r2SCAN gives MnIr3 (I4/mmm, No. 139) a C11 of 448 GPa, a C12 of 229 GPa, a C13 of 198 GPa, a C33 of 452 GPa, a C44 of 203 GPa and a C66 of 225 GPa.

r2SCAN predicts that hexagonal Mn5Si3 (P63/mcm, No. 193) has a C11 of 285 GPa, a C12 of 132 GPa, a C13 of 36.7 GPa, a C33 of 342 GPa and a C44 of 73.3 GPa.

r2SCAN gives delafossite AgRhO2 a C11 of 234 GPa, a C12 of 99.9 GPa, a C13 of 125 GPa, a C33 of 343 GPa, a C44 of 15.1 GPa and a C14 of -4.0 GPa.

r2SCAN+rVV10 gives C6H8FeN8O2S2 (C2/c, No. 15) a C46 of -3.0 GPa.

r2SCAN gives Cu13Ge2 (P-1) a C44 of 35.9 GPa, a C55 of 55.8 GPa, a C66 of 43.8 GPa, a C14 of -0.3 GPa, a C15 of -0.5 GPa and a C16 of -26.5 GPa.

r2SCAN predicts that Fe3Co5 (P4/mmm, No. 123) has a C11 of 284 GPa, a C12 of 162 GPa, a C13 of 154 GPa, a C33 of 282 GPa, a C44 of 146 GPa and a C66 of 146 GPa.

r2SCAN predicts that Gd2Ti4O11 (C2/c, No. 15) has a C46 of 2.9 GPa.

r2SCAN+rVV10 predicts that SrCa2SnTe4 (P2/m, No. 10) has a C44 of 35.4 GPa, a C55 of 35.1 GPa, a C66 of 25.1 GPa, a C15 of -12.7 GPa, a C25 of 12.6 GPa and a C35 of 0.4 GPa.

r2SCAN+rVV10 gives CsCuSe4 (P212121, No. 19) a C44 of 6.3 GPa, a C55 of 12.2 GPa and a C66 of 13.0 GPa.

r2SCAN+U gives CrTi3Sb2(PO4)6 (P1, No. 1) a C11 of 103 GPa, a C12 of 1.7 GPa, a C13 of 28.8 GPa, a C22 of 106 GPa, a C23 of 28.8 GPa and a C33 of 116 GPa.

r2SCAN+rVV10 predicts that C22H26N4O4 (P-1) has a C24 of -1.4 GPa, a C25 of -2.7 GPa, a C26 of -2.1 GPa, a C34 of 6.9 GPa, a C35 of -22.5 GPa and a C36 of -5.1 GPa.

r2SCAN+rVV10 predicts that C12H8Ca2O6 (P21/c) has a C44 of 23.9 GPa, a C55 of 16.3 GPa, a C66 of 10.3 GPa, a C15 of 28.6 GPa, a C25 of 9.2 GPa and a C35 of 4.1 GPa.

r2SCAN gives Zr5Ge3 (I4/mcm) a C11 of 251 GPa, a C12 of 66.2 GPa, a C13 of 83.5 GPa, a C33 of 180 GPa, a C44 of 79.0 GPa and a C66 of 80.4 GPa.

r2SCAN gives Fe2Sb3Te (Pm, No. 6) a C46 of -1.0 GPa.

r2SCAN predicts that Ca2SeS (R-3m, No. 166) has a C11 of 106 GPa, a C12 of 28.3 GPa, a C13 of 34.6 GPa, a C33 of 100 GPa, a C44 of 45.6 GPa and a C14 of 8.8 GPa.

r2SCAN gives LaFeBN (P4/nmm) a C11 of 218 GPa, a C12 of 163 GPa, a C13 of 71.5 GPa, a C33 of 233 GPa, a C44 of 70.4 GPa and a C66 of 135 GPa.

r2SCAN+rVV10 gives Ba6AgN2 (C2/m, No. 12) a C44 of 11.5 GPa, a C55 of 7.4 GPa, a C66 of 11.7 GPa, a C15 of -3.6 GPa, a C25 of -4.7 GPa and a C35 of -5.2 GPa.

r2SCAN predicts that HfZrTiNi2Pd2As4 (Pm, No. 6) has a C11 of 201 GPa, a C12 of 109 GPa, a C13 of 94.0 GPa, a C22 of 205 GPa, a C23 of 106 GPa and a C33 of 265 GPa.

r2SCAN+rVV10 gives La6BiSb2Se3 (C2/m, No. 12) a C46 of -11.0 GPa.

r2SCAN+U predicts that CeH2CP2O6 (C2/m, No. 12) has a C46 of 5.1 GPa.

r2SCAN gives Ca2AgAu3Ga4 (P-4m2) a C11 of 109 GPa, a C12 of 54.5 GPa, a C13 of 76.3 GPa, a C33 of 121 GPa, a C44 of 27.1 GPa and a C66 of 21.1 GPa.

r2SCAN+U gives stibivanite-2M (VSb2O5) a C44 of 26.8 GPa, a C55 of 32.8 GPa, a C66 of 9.8 GPa, a C15 of 12.6 GPa, a C25 of 1.3 GPa and a C35 of 21.1 GPa.

r2SCAN+rVV10 gives C16H14O6Zn (P21, No. 4) a C46 of -3.1 GPa.

r2SCAN+rVV10 predicts that C6H5BrN2 (P21/c, No. 14) has a C44 of 10.0 GPa, a C55 of 6.5 GPa, a C66 of 1.1 GPa, a C15 of -0.5 GPa, a C25 of 1.3 GPa and a C35 of 9.8 GPa.

r2SCAN predicts that wurtzite BeO has a C11 of 463 GPa, a C12 of 126 GPa, a C13 of 87.9 GPa, a C33 of 502 GPa and a C44 of 149 GPa. Measurements on BeO (P63mc) find a C11 of 460.6 GPa (single crystal, 300 K), a C12 of 125 GPa (from X-ray data), a C13 of 88.5 GPa (at room temperature, on a single crystal), a C33 of 494 GPa (bromellite, 298 K) and a C44 of 153 GPa (bromellite, 298 K).

r2SCAN predicts that Sc2VCo3 (P63/mmc, No. 194) has a C11 of 263 GPa, a C12 of 87.3 GPa and a C44 of 33.3 GPa.

r2SCAN gives BaCu3GaS4 (P3221) a C11 of 115 GPa, a C12 of 43.7 GPa, a C13 of 52.1 GPa, a C33 of 116 GPa, a C44 of 34.6 GPa and a C14 of -0.1 GPa.

r2SCAN predicts that LaAlO3 (P-1, No. 2) has a C45 of 4.0 GPa, a C46 of 3.7 GPa and a C56 of -7.6 GPa.

r2SCAN+U predicts that AgV4O10 (P1, No. 1) has a C24 of 14.2 GPa, a C25 of 2.8 GPa, a C26 of 23.5 GPa, a C34 of 6.4 GPa, a C35 of 8.1 GPa and a C36 of 2.4 GPa.

r2SCAN+U gives Ni2MnFe3(PO4)6 (R3, No. 146) a C15 of 2.7 GPa.

r2SCAN predicts that SrY2Si3O10 (P-1) has a C45 of 4.9 GPa, a C46 of -9.7 GPa and a C56 of -1.4 GPa.

r2SCAN+rVV10 and r2SCAN gives Mg2CdTe3 (Cc, No. 9) a C11 of 61.0 GPa, a C12 of 30.9 GPa, a C13 of 27.4 GPa, a C22 of 61.1 GPa, a C23 of 27.4 GPa and a C33 of 65.0 GPa.